Simulation summary

compound & space group & case & theory & remark & net moment [μB/atom] & lab value \\
\hline
monoclinic CrSbF10 & P2_1/c, monoclinic & - & r2SCAN+U+rVV10 & - & 0.1 & - \\
tetragonal PdRh2Co & I-4m2, tetragonal & - & r²SCAN & - & 1.2 & - \\
tetragonal SnCo2Ni5 & I4/mmm, tetragonal & - & LDA & - & 0.6 & - \\
Sc9Ga3O2 & P-3m1 & - & r²SCAN & - & 0.3 & - \\
tetragonal Pd5MnP & P4/mmm, tetragonal & with the lattice vectors of MnNi5P & r²SCAN & - & 0.6 & unstrained Pd5MnP (anti-CeCoIn5-type tetragonal, P4/mmm): saturation moment per atom 0.5714 μB (powder, 2 K, isothermal magnetization) \\
rhombohedral Ti9B2N8 & R-3m, rhombohedral & - & r²SCAN & - & 0.0 & - \\
cubic SnCoMn2 & F-43m, cubic & uniaxial strain ∥ [111]: -1.2% & optB88-vdW & - & 1.8 & unstrained SnCoMn2 (F-43m): saturation moment per atom 0.745 μB (polycrystal, 5 K, SQUID) \\
trigonal RuNaF6 & P312, trigonal & - & HSE06 & - & 0.4 & - \\
Ca5GeP2 & I-4m2 & - & r²SCAN & - & 0.0 & - \\
zinc-blende magnesium oxide & - & - & HSE06 & - & 0.0 & - \\
triclinic Al11Cr4 & P-1, triclinic & - & r²SCAN & - & 0.0 & - \\
tetragonal Ni5SbS2 & I4/mmm, tetragonal & - & r²SCAN & - & 0.0 & - \\
monoclinic Mn3O5F & C2/m, monoclinic & - & r2SCAN+U & - & 1.1 & - \\
monoclinic AlCuAgF6 & C2/c, monoclinic & - & r2SCAN+U & - & 0.0 & - \\
triclinic C12H24Ca2N6NiO24 & P-1, triclinic & - & r2SCAN+U+rVV10 & - & 0.0 & - \\
KSr3Ta4O12 & P-6m2 & - & r²SCAN & the magnetic order is undecided & 0.0 & - \\
rhombohedral MnY7Cl12 & R-3, rhombohedral & - & r2SCAN+rVV10 & - & 0.0 & - \\
triclinic Sn2FeLa & P-1, triclinic & - & r²SCAN & - & 0.0 & - \\
cubic ordered Hg0.75Zn0.25Te & P-43m, cubic & - & HSEsol & - & 0.0 & - \\
triclinic MnCuO2 & P-1, triclinic & - & mBJ & - & 0.0 & - \\
EuP6N12H4 & Fmm2 & - & r²SCAN & - & 0.3 & - \\
tetragonal PtCo3Fe2 & P4mm, tetragonal & - & PBEsol+SOC & - & 1.9 & - \\
tetragonal Ni6Pd2CoFe3 & P4mm, tetragonal & (110)-plane biaxial strain: +0.5% & HSE06 & - & 1.5 & - \\
trigonal Ir3O & P-3, trigonal & - & SCAN & the magnetic order is undecided & 0.1 & - \\
orthorhombic Pt4CrV & Pmmm, orthorhombic & uniaxial strain ∥ [010]: -3% & PBEsol+SOC & - & 0.2 & - \\
L12 Pt3Fe & Pm-3m, cubic & (001)-plane biaxial strain: -1.6% & r²SCAN & not the ground state & 1.2 & unstrained Pt3Fe (disordered, Fm-3m): saturation moment per atom 1 μB (disordered by plastic deformation, 24.9 at.% Fe) \\
cubic InRu2Sc & Fm-3m, cubic & - & r²SCAN & - & 0.1 & - \\
CeCo2Cl8 & C2/c & - & r2SCAN+U+rVV10 & - & 0.0 & - \\
orthorhombic Cr2B3 & Cmcm, orthorhombic & - & r²SCAN & - & 0.0 & - \\
orthorhombic IrSnZnMgSbO8 & P2_12_12_1, orthorhombic & - & HSE06 & - & 0.0 & - \\
orthorhombic Ga2ZnIr2RuGe2 & Pnna, orthorhombic & - & r²SCAN & - & 0.0 & - \\
Fe2RhO & P3m1 & - & r²SCAN & - & 0.0 & - \\